Formula  Space group  Case  Theory  Remark  Computed E$_{gap}$ [eV]  expt.
Ti$_2$Ga  Immm  -  PBEsol+DMFT  -  0.00  -
Ag$_2$InAs  P6$_3$/mmc  -  r2SCAN+rVV10  -  0.00  -
Mg$_2$MoSe$_3$  P$\bar{1}$  -  r2SCAN+rVV10  -  0.40  -
Lu$_2$BeO$_4$  Fd$\bar{3}$m  -  HSE  -  3.59  -
WSi2O7  P42212  -  r²SCAN  -  3.75  -
Sr4Au4BiSb  P4/m  -  HSEsol+SOC  -  0.00  -
Al$_3$B$_2$  P$\bar{3}$m1  -  r²SCAN  -  0.00  -
YGa$_3$N$_4$  Pmm2  -  HSE  -  2.58  -
KPu(AsO$_4$)$_2$  C2/m  -  r²SCAN  -  0.88  -
CdIn$_2$TiO$_6$  R3  -  HSE  -  3.81  -
FeRhSe$_4$  P2$_1$/c  -  r²SCAN  -  0.00  -
Pb$_5$Si$_{10}$C  P3m1  in the unit cell of Sn$_5$Si$_{10}$C  HSE  -  0.00  -
B7N5P2  I-4m2  at 5 GPa  HSE  -  1.52  -
BaAl$_2$Se$_4$  I422  -  HSE  -  4.14  -
Mg$_2$Pd$_9$Bi  P4/mmm  -  r²SCAN  -  0.00  -
Li$_4$TbHo$_3$Te$_8$  R$\bar{3}$m  -  r2SCAN+rVV10  4f levels left out  1.23  -
Zr$_3$C$_2$  R$\bar{3}$m  -  HISS+SOC  -  0.00  -
KBa2PO  P4/mmm  -  HSE  -  1.14  -
RhCo2RbCl8  R-3  -  HSE  -  3.00  -
BaAcCrO$_4$  I4mm  -  HSE  -  3.88  -
AuIF$_6$  Immm  -  HSE  -  1.58  -
BaLaH$_5$  C2/c  -  GGA-PBEsol  -  1.36  -
BeMgSn$_2$P$_4$  I$\bar{4}$2m  -  HSE  -  1.53  -
HfV$_2$Rh$_9$  P$\bar{3}$m1  -  HSE  -  0.00  -
C$_{13}$H$_{13}$FO$_4$  P2$_1$  -  HSE  -  5.62  -
SrAu3  R-3m  -  HISS  -  0.00  -
La$_3$InTe$_2$  Immm  -  HSE  -  0.00  -
Sr$_{24}$Ti$_7$O$_{36}$(CO$_4$)  I$\bar{4}$m2  -  r2SCANh  -  4.42  -
CdHgZn$_3$Te$_5$ (11$\bar{2}$0)  R3m  6.6 Å thick film  HISS  -  2.44  -
In5N2Sb3  Cm  -  GGA-PBEsol  -  0.00  -
rutile tin dioxide  -  -  HSE  -  2.84  band gap 3.8 eV (rutile, powder, UV-vis-NIR diffuse reflectance)
In$_{0.75}$Ga$_{0.25}$Se  P6$_3$/mmc  chemically disordered alloy  HSE  -  1.33  -